Simulation summary

When In2SrF8 (space group No. 12) is calculated with r2SCAN meta-GGA, the bulk modulus K is 107 GPa.

When VSnMg2O6 (space group No. 1) is calculated with r²SCAN+U, the bulk modulus K is 180 GPa.

We ran r2SCAN meta-GGA on AlNi4Y2Ge3 (space group No. 115) and found that its bulk modulus K is 133 GPa.

When Mn2LaBaS5 (space group No. 123) is calculated with r2SCAN meta-GGA, the bulk modulus K is 62 GPa.

When Fe2KAs2 (space group No. 139) is calculated with r2SCAN meta-GGA, the bulk modulus K is 36 GPa. When Fe2KAs2 (I4/mmm) is measured, the bulk modulus is 40 GPa (tetragonal ThCr2Si2-type, powder, 300 K, high-pressure synchrotron XRD).

When VBaAsO6 (space group No. 149) is calculated with r2SCAN meta-GGA, the bulk modulus K is 111 GPa.

We ran r2SCAN meta-GGA on Pb2C2O4Cl2 (space group No. 12) and found that its bulk modulus K is 36 GPa.

We ran r2SCAN meta-GGA on SnCo2Y2GeC (space group No. 8) and found that its bulk modulus K is 106 GPa.

When Zn3Pt4Sr2Ge (space group No. 115) is calculated with r2SCAN meta-GGA, the bulk modulus K is 103 GPa.

We ran r2SCAN meta-GGA on Pt4Er3 (space group No. 148) and found that its bulk modulus K is 131 GPa.

We ran GGA-PBEsol on ZnRh2B2 (space group No. 139) and found that its bulk modulus K is 222 GPa.

When InScGe (space group No. 63) is calculated with GGA-PBEsol, the bulk modulus K is 77 GPa.

We ran PET-OMat-S (machine-learned potential) on RhPtNi2 (space group P4mm) and found that its bulk modulus K is 211 GPa.

We ran vdW-DF2 on PbCdAs2 (space group No. 115) and found that its bulk modulus K is 33 GPa.

We ran GGA-PBEsol on ZnRu3Zr8 (space group No. 123) and found that its bulk modulus K is 137 GPa.

When CaSnTe2 (space group C2/c) is calculated with r²SCAN+rVV10, the bulk modulus K is 44 GPa.

When MnTaO3F (space group P-1) is calculated with r²SCAN+U, the bulk modulus K is 122 GPa.

When Ti4CAs2N (space group No. 164) is calculated with PET-OMAD-S (machine-learned potential), the bulk modulus K is 175 GPa.

We ran r2SCAN meta-GGA on IrBa3N3 (space group No. 176) and found that its bulk modulus K is 57 GPa.

We ran r2SCAN meta-GGA on In2ZnSc (space group No. 123) and found that its bulk modulus K is 75 GPa.

We ran r²SCAN+U on MnNiCa3O6 (space group No. 167) and found that its bulk modulus K is 134 GPa.

We ran r2SCAN meta-GGA on Mg3IrGa3 (space group C2/m) and found that its bulk modulus K is 65 GPa.

We ran r²SCAN+rVV10 on BiSc3Te2 (space group Cmcm) and found that its bulk modulus K is 68 GPa.

When Sc2Cu2Ba4O9 (space group No. 69) is calculated with r2SCAN meta-GGA, the bulk modulus K is 103 GPa.